Simulation summary

We ran r2SCAN+rVV10 on PtVTe2 (P21/c) and found that its average volume per atom is 23.7 Å3/atom.
When tetragonal Lu₂IrCo (P4/mmm, tetragonal) is calculated with DFT (LDA), the average volume per atom is 16.9 Å3/atom.
Measurements on AgTiF6 (P-1) find a volume of 14.10 Å³/atom (diffraction). When triclinic AgTiF₆ (P1̄, triclinic) is calculated with DFT (r2SCAN), the average volume per atom is 13.8 Å3/atom.
We ran DFT (r2SCAN) on Ba2Pt3CuGa4 (P-4m2) and found that its average volume per atom is 20.9 Å3/atom.
When orthorhombic BaGa₂Se₄ (Cccm, orthorhombic) (+1.5% (010) biaxial strain) is calculated with DFT-PBEsol, the average volume per atom is 28.7 Å3/atom.
When tetragonal ZnGa₄ (P4/mmm, tetragonal) is calculated with DFT (r2SCAN), the average volume per atom is 18.5 Å3/atom.
When zinc-blende Sn₀.₅Si₀.₅ is calculated with optB86b-vdW, the average volume per atom is 27.7 Å3/atom.
When TaRh3 (Pm-3m) is measured, the volume is 14.38 Å³/atom (diffraction). When L12 TaRh₃ is calculated with PET-OMat-S (machine-learned potential), the average volume per atom is 14.7 Å3/atom.
We ran DFT (LDA) on tetragonal Sr₄SbPBr₂ (I4̄m2, tetragonal) and found that its average volume per atom is 31.2 Å3/atom.
In the lab, C5H6N4O (P21) shows a volume of 9.37 Å³/atom (295 K, diffraction). We ran r2SCAN+rVV10 on monoclinic C₅H₆N₄O (P2₁, monoclinic) and found that its average volume per atom is 8.7 Å3/atom.
When triclinic BaV₃O₈ (P1̄, triclinic) is calculated with r2SCAN+U, the average volume per atom is 13.3 Å3/atom.
When rhombohedral AuBiS₂ (R3̄m, rhombohedral) is calculated with DFT (r2SCAN), the average volume per atom is 28.6 Å3/atom.
When orthorhombic CaCu₅Ga₇ (Imm2, orthorhombic) is calculated with DFT (r2SCAN), the average volume per atom is 14.8 Å3/atom.
When cubic Ca₂NiO₄ (Fd3̄m, cubic) is calculated with DFT-PBEsol, the average volume per atom is 13.1 Å3/atom.
We ran optB86b-vdW on tetragonal RuAl₂B₂ (P4/mbm, tetragonal) and found that its average volume per atom is 10.4 Å3/atom.
Experiment gives GaP (F-43m) a volume of 20.24 Å³/atom (diffraction). When B1 gallium phosphide is calculated with optB88-vdW, the average volume per atom is 17.9 Å3/atom.
When a random solid solution of Pt₃In₀.₅Zr₀.₅ (Pm3̄m, cubic) is calculated with DFT (r2SCAN), the average volume per atom is 16.2 Å3/atom.
When orthorhombic Be₈HfTa₃ (Fmmm, orthorhombic) is calculated with PET-OMat-S (machine-learned potential), the average volume per atom is 11.8 Å3/atom.
We ran r2SCAN+rVV10 on monoclinic TlBiCuCl₆ (C2, monoclinic) and found that its average volume per atom is 29.3 Å3/atom.
When orthorhombic discandium carbide (Pnnm, orthorhombic) is calculated with DFT (LDA), the average volume per atom is 16.0 Å3/atom.
We ran DFT (r2SCAN) on tetragonal Y₅Si₄ (P4₁2₁2, tetragonal) and found that its average volume per atom is 23.4 Å3/atom.
When hexagonal BaLa (P6̄m2, hexagonal) is calculated with DFT (LDA), the average volume per atom is 40.2 Å3/atom.
We ran DFT-PBEsol on tetragonal BaCaZnN₂ (I4mm, tetragonal) and found that its average volume per atom is 19.2 Å3/atom.
We ran DFT (r2SCAN) on Sr2Ir3AgSb4 (P-4m2) and found that its average volume per atom is 22.9 Å3/atom.
We ran DFT (r2SCAN) on monoclinic Mg₂Rh₄Zn₃ (C2/m, monoclinic) and found that its average volume per atom is 14.1 Å3/atom.
We ran r2SCAN-L on rhombohedral ordered AlAs₀.₄Sb₀.₆ (R3̄m, rhombohedral) (-3% (112̄0) biaxial strain) and found that its average volume per atom is 20.6 Å3/atom.
We ran DFT-PBEsol on cubic TiMn₂Ga (Fm3̄m, cubic) (-2.4% (001) biaxial strain) and found that its average volume per atom is 12.3 Å3/atom.
When triclinic Cu₂In₂SSe₃ (P1, triclinic) is calculated with DFT (r2SCAN), the average volume per atom is 23.7 Å3/atom.
We ran DFT (r2SCAN) on monoclinic Ag₅Cu₂F₁₂ (C2/m, monoclinic) and found that its average volume per atom is 13.6 Å3/atom.
We ran HISS on BaMgCu2Si2 (P-3m1) and found that its average volume per atom is 19.7 Å3/atom.
When Na2AgCuBr6 (P1) is calculated with r2SCAN+rVV10, the average volume per atom is 26.3 Å3/atom.
Experimentally, BiTaO4 (Pnna) has a volume of 13.72 Å³/atom (diffraction). We ran SevenNet-0 (machine-learned potential) on triclinic bismuth tantalate (P1̄, triclinic) and found that its average volume per atom is 14.0 Å3/atom.